First-principles data

DFT-PBEsol gives PbHfO3 (lead hafnate) (space group R3c) (compare: mixture) a PBEsol equilibrium volume of 13.99 Å³/atom and an energy of formation ΔEf (GGA-PBEsol) of -2.571 eV/atom. Measurements on PbHfO3 (Pbam) find a volume of 13.97 Å³/atom (diffraction).